Calculated properties

Crystal & Space group & Case & experiment & Theory & Remark & Volume [Å³/atom] \\
\hline
GaRuNiZr & No. 216 & - & - & r2SCAN meta-GGA & - & 14.8 \\
C5H12Cl2N2Pd & P212121 & - & volume = 10.13 Å³/atom (150 K, diffraction) & rVV10 & doubtful: the cell isn't fully relaxed & 9.8 \\
ZnAl2SnSb4 & I-42m & - & - & r2SCAN+SOC & - & 30.5 \\
InNb₃ & No. 223 & under 3 GPa & InNb3 (Pm-3n) at ambient pressure: volume = 18.64 Å³/atom (diffraction) & DFT (PBEsol) & - & 17.9 \\
Mo₃WSe₄S₄ & No. 187 & - & - & r2SCAN+rVV10 & - & 19.3 \\
Al₃AgNi₂ & No. 65 & - & - & MACE-MPA-0 (machine-learned potential) & - & 13.5 \\
MoNa₂Br₆ & No. 148 & - & - & r2SCAN+rVV10 & - & 28.4 \\
Mo₂V₂O₁₁ & No. 5 & - & - & r2SCAN+U & - & 13.4 \\
NdIr2 & Fd-3m & - & volume = 18.33 Å³/atom (diffraction) & MS-B86bl & - & 18.0 \\
Li₃NaTe₂ & No. 115 & - & - & PET-MAD-S 1.6+D3(BJ) (machine-learned potential) & - & 24.4 \\
C₂₀H₁₄MnO₁₀ & No. 2 & - & volume = 9.92 Å³/atom (293 K, diffraction) & r2SCAN+rVV10 & - & 9.3 \\
MgCd3O4 & Cmmm & - & - & DFT (PBEsol) & - & 12.2 \\